First-principles data

| compound | symmetry | system | theory | remark | result | experiment |
|---|---|---|---|---|---|---|
| Bi3W2SbO12 | P1, no. 1 | - | DFT (r2SCAN) | signs depend on the cell's orientation | EO coefficient r22 -14.3 pm/V; EO coefficient r12 -11.7 pm/V; EO coefficient r43 -9.98 pm/V; EO coefficient r32 -9.67 pm/V; EO coefficient r61 -9.46 pm/V; EO coefficient r33 5.47 pm/V | - |
| LiTiCoGe | F-43m | - | hybrid DFT (HSE06) | - | calculated VBM–CBM gap 1.85 eV | - |
| ordered Ba0.5Sr0.5Mg | P4/mmm, no. 123 | - | DFT (r2SCAN) | - | polycrystalline P-wave velocity 3.379 km/s; polycrystalline transverse sound velocity 1.956 km/s; Debye temperature from elastic wave velocities 190.0 K | - |
| Cd5BeS3Se3 | P3m1, no. 156 | - | SevenNet-l3i5 (machine-learned potential) | - | V/N 26.1 Å³ per atom | - |
| rutile HfO2 | P4_2/mnm, no. 136 | Li interstitial defect (Li_i) | r²SCAN with HSE06 band edges | further charges may be stable | E(1+/0) - E_VBM 5.30 eV; E_CBM - E(1+/0) 0.34 eV | - |
| TaVMoRu | P4mm, no. 99 | - | DFT (r2SCAN) | - | average net Bader charge per Ta atom 0.92 e; average net Bader charge per V atom 0.89 e; average net Bader charge per Mo atom -0.58 e; average net Bader charge per Ru atom -1.23 e | - |
| Ir4PdAuZn6 | I4/mmm | - | DFT (PBEsol) | - | lowest optical-branch frequency at the BZ center (negative for an imaginary mode) 64.51 cm-1 | - |
| YCu2In | Pmma, no. 51 | - | DFT (r2SCAN) | - | V/N 18.6 Å³ per atom | YCu2In (Fm-3m): volume = 17.98 Å³/atom (diffraction) |
| KNaAsH | P3m1, no. 156 | - | DFT (r2SCAN) | - | orientationally averaged electronic relative permittivity ε_r,∞ 4.626; n_∞ (orientational average) 2.151 | - |
| Na3AsS4 | I-42m, no. 121 | - | TASK | - | directional harmonic mean hole mass ⟨1/m_h*⟩⁻¹ 2.426 m₀ | - |
| La3Ga4Ge4 | P2/m, no. 10 | neutral Ga vacancy (VGa) | r²SCAN+rVV10 | - | change in net magnetic moment per vacancy 0.00 Bohr magnetons | - |
| Mn4Co3Ru | Pmmm, no. 47 | - | DFT (r2SCAN) | - | imaginary part of the interband dielectric function at 3 eV 27; imaginary part of the interband dielectric function at 5 eV 7.4 | - |
| BaTb2O4 | Pnma | at 300 K | DFT (r2SCAN) | - | median group velocity of heat-carrying phonons along the direction of lowest thermal conductivity 2.0 km/s; median τ_ph (heat carriers, lowest-κ direction) 23 ps | - |
| cristobalite-type BPO4 | I-4 | at 12 GPa | HSE06+BSE | - | lowest direct exciton binding energy 1.551 eV; lowest bright exciton energy 9.229 eV; refractive index at 589 nm including excitonic effects 1.704 | BPO4 (high-cristobalite type, I-4) at ambient pressure: refractive index = 1.597 (at 589 nm, mean index) |
| wolframite-type ScTaO4 | P2/c | - | r²SCAN+rVV10 | - | density ρ 6.95 g/cm^3; E_hull (compound itself excluded from the hull) -74 meV per atom; E_coh 7.52 eV per atom | - |
| RhP3 | Im-3 | - | DFT (r2SCAN) | - | single-crystal elastic constant C11 308 GPa; single-crystal elastic constant C12 88.8 GPa; single-crystal elastic constant C44 108 GPa | - |
| CuFeAtO6 | P4_2nm, no. 102 | - | r²SCAN+U | - | net magnetic moment μ 0.00 μB per atom | - |
| NaGaSi | P6_3/mmc, no. 194 | - | hybrid DFT (HSE06) | - | calculated VBM–CBM gap 0.65 eV | - |
| alpha-TiNI | - | hole-type charge carriers | HSE06 + spin-orbit coupling | - | S (600 K, doping 1e+18 cm⁻³) 380 μV/K; S (600 K, doping 1e+19 cm⁻³) 298 μV/K; S (600 K, doping 1e+20 cm⁻³) 149 μV/K; S (600 K, doping 1e+21 cm⁻³) 97 μV/K | - |
| Au2(Se2O5)(SeO3)2 | C2/c | samarium atom occupying a gold lattice site, 4c site (0.25, 0.25, 0), in equilibrium with the host's decomposition products | r²SCAN with HSE06 band edges | - | defect formation energy E^f for a mid-gap Fermi level 1.02 eV | - |
| Ru4Al3Si | P4/mmm, no. 123 | ruthenium-99 Mössbauer spectra | DFT (r2SCAN) | - | mean IS (vs. metallic Ru) -0.40 mm/s | - |
| ordered HgSe0.75S0.25 | Pmn2_1, no. 31 | CB electrons | HSE06 + spin-orbit coupling | - | S (300 K, doping 1e+18 cm⁻³) -85 μV/K; S (300 K, doping 1e+19 cm⁻³) -37 μV/K | - |
| Ge-for-Si substitution at the graded interface of SiO2 with (110)-oriented Si | - | 2D concentration of 1.59×10¹⁴ atoms per cm² | DFT (r2SCAN) | an idealized interface; this method failed its lab check | ΔE_seg (bulk Si → interface) -0.11 eV; dopant-induced potential step at the SiO2/Si interface (positive when SiO2 bands rise relative to Si) -0.03 eV | - |
| delta-U2Ti | - | - | PBEsol + spin-orbit coupling | - | resistivity ρ_a at room temperature 69 μΩ-cm; c-axis resistivity at room temperature 61 μΩ-cm | - |